crystal & space group & system & lab value & theory & remark & result \\
\hline
Ru$_2$Mo & #63 & - & - & PBEsol & without LO-TO splitting & highest zone-center phonon frequency 226 cm⁻¹ \\
AlCoU & #189 & under biaxial strain of +1.5% in the (0001) plane & - & PET-OMat-S (machine-learned potential) & - & volume 16.8 Å³ per atom \\
Ni$_6$TiSb & #123 & - & - & r2SCAN & - & net magnetic moment 0.00 μB per atom \\
AgCs$_5$O$_2$Te & #123 & - & - & r2SCAN & - & formation energy -1.12 eV per atom \\
MoSeS & #164 & nickel substituting for molybdenum, in the growth regime where the defect forms most readily & - & r2SCAN+rVV10 with HSE06 band edges & further charges may be stable & formation energy with Fermi level in mid gap 2.56 eV \\
Rh(001)–Zr-terminated SrZrO$_3$(010) interface & - & - & - & r2SCAN+rVV10 with HSE06 band edges & - & electron barrier 2.36 eV \\
Nb3V8Al & P3m1 & W substituting for V (site 2 of 4), 1 in 24 & - & HSE06 & - & density of states within about 0.4 eV of the Fermi level 0.787 states/eV per atom \\
ZnCdSe$_2$ & #156 & - & - & r2SCAN & - & mean electron effective mass 0.11 electron masses \\
AlB2-type WB2 & P6/mmm & - & volume 8.03 Å³/atom (diffraction) & BLYP & - & volume 9.2 Å³ per atom \\
Zn$_3$CaS$_2$Se$_2$ & #160 & - & - & HSE06 & - & lowest optical phonon at the zone centre (negative if imaginary) 20.20 cm⁻¹ \\
Ga$_2$MnTeO$_8$ & #65 & - & - & r2SCAN+U & - & volume 10.2 Å³ per atom \\
Np2PON & P3m1 & - & - & HSE06 & - & theoretical band gap 1.31 eV \\
SrTi$_4$As$_6$O$_{24}$ & #148 & at a temperature of 300 K & - & r2SCAN & - & isochoric heat capacity 2.11 MJ/(m³ K) \\
TaFeAcSrO$_6$ & #4 & - & - & harmonic phonons (r2SCAN+U, with PBEsol+U's Born charges) & - & lowest optical phonon at Γ (negative if imaginary) by r2SCAN+U 65 cm⁻¹; highest phonon at Γ without the LO shift by r2SCAN+U 781 cm⁻¹; lowest phonon among the waves that double the cell (negative if imaginary) by r2SCAN+U 41 cm⁻¹; most imaginary phonon (negative, or 0 if there is none) by r2SCAN+U 0 cm⁻¹; top of the phonon spectrum by r2SCAN+U 781 cm⁻¹; mean phonon frequency by r2SCAN+U 298 cm⁻¹ \\
AlIn$_5$P$_6$ & #156 & - & - & r2SCAN+SOC & - & theoretical smallest direct gap 1.341 eV \\
La$_4$SbAsSe$_2$ & #10 & - & - & r2SCAN+rVV10 & metallic, and in good metals electrons carry most of the heat & bulk over shear modulus 1.79; longitudinal sound speed 4.38 km/s; transverse sound speed 2.48 km/s; mean sound speed 2.76 km/s; Debye temperature 264 K; minimum lattice thermal conductivity 0.54 W/(m K) \\
ZrSiTe & P4/nmm & - & - & PBEsol+SOC & - & phonon energy below which half of the resistivity at 77 K lies 13 meV \\
PdRe2O8 & P-3 & - & - & r2SCAN+rVV10 & - & energy above hull 19 meV/atom; cohesive energy 5.37 eV/atom; density 5.73 g/cm³; formation energy with spin-orbit coupling -1.427 eV/atom \\
amorphous Y2O3 & - & O vacancy & - & HSE06 & this method missed its lab check; a learned potential made the glass; only 3 of 6 sites gave a value & standard deviation over sites of the vertical level above valence band (charge +2 to +1) 0.12 eV; standard deviation over sites of the vertical level above valence band (charge -2 to -1) 0.31 eV \\
MgSrBaAsP & #36 & - & - & r2SCAN+rVV10 & - & electron density of states mass 0.50 m_e; effective density of conduction states at 300 K 8.8e+18 per cm³; distance to the next conduction band 0.80 eV; hole mass 0.90 m_e; hole density of states mass 0.98 m_e; effective density of valence states at 300 K 2.4e+19 per cm³ \\
Y$_4$O & #221 & - & - & r2SCAN & - & net magnetic moment 0.00 μB per atom \\
chalcopyrite ZnSiSb$_2$ & - & temperature: 600, bands: hse06, carriers: holes, doping: 19 & - & strained cells' stresses (r2SCAN+rVV10) & - & longitudinal modulus, as AMSET was given it 106 GPa \\
3R-TaS$_2$ & - & - & - & r2SCAN+rVV10 shifted to the HSE06 gap & - & theoretical onset above band gap 0.09 eV; onset of direct absorption at 10 per μm 0.57 eV; direct absorption at 589 nm 10 per μm; efficiency of an ideal solar cell 0.5 μm thick by direct absorption 12.3 % \\
Cu$_2$Ni$_3$Sc$_4$ & #12 & - & - & r2SCAN & - & width of hyperbolic range 0.00 eV; mean interband ε2 from 800 to 2500 nm 33 \\
Ti$_2$KBr$_8$ & #2 & - & - & r2SCAN+U+rVV10 shifted to the HSE06 gap & - & refractive index at long wavelengths 1.88; electronic permittivity 3.55; refractive index at 589 nm 1.97; birefringence at long wavelengths 0.034; birefringence at 589 nm 0.026; onset of direct absorption at 1 per μm 1.64 eV \\
Hf$_6$O & #148 & - & - & r2SCAN & - & highest phonon frequency 427 cm-1; mean phonon frequency 161 cm-1; Debye temperature of the mean phonon frequency 310 K; widest phonon gap 215 cm-1; zero point energy 30.0 meV/atom; isochoric specific heat at 298 K 0.150 J/(g K) \\
Al$_2$Co$_3$Y & #191 & - & - & r2SCAN & - & nearest neighbours (Co–Co) 2.41 Å; nearest neighbours (Co–Al) 2.46 Å; nearest neighbours (Y–Co) 2.84 Å \\
MgCa$_2$Sr$_3$ & #65 & - & - & r2SCAN & metallic, and in good metals electrons carry most of the heat & bulk over shear modulus 2.31; longitudinal sound speed 3.32 km/s; transverse sound speed 1.74 km/s; mean sound speed 1.95 km/s; Debye temperature 163 K; minimum lattice thermal conductivity 0.30 W/(m K) \\
BiCoTe & #31 & - & - & SevenNet-0 (machine-learned potential) & doubtful: it relaxed to a cell whose proportions differ from the given one's by over 8% & volume 22.6 Å³ per atom \\
Ba2Te2SeS & P1 & +2.4% biaxial strain in the (001) plane, other dimensions held & - & HSE06 & - & mean distance to the nearest neighbour 2.800 Å; shortest distance from Ba to its first shell of neighbours 3.333 Å; longest distance from Ba to its first shell of neighbours 3.675 Å \\
In$_7$PdSe$_{20}$ & #1 & (100) surface & - & r2SCAN+rVV10 & - & surface energy 0.24 J/m² \\
Pt$_2$La$_5$As & #140 & - & - & r2SCAN & - & unscreened plasma energy of free electrons 2.16 eV; least unscreened plasma energy over polarisations 1.44 eV; lowest plasmon 10.94 eV; plasmonic quality −ε1/ε2 at 633 nm 0.50; sunlight absorbed by an opaque piece 42 %; daylight through a 10 nm film 43 % \\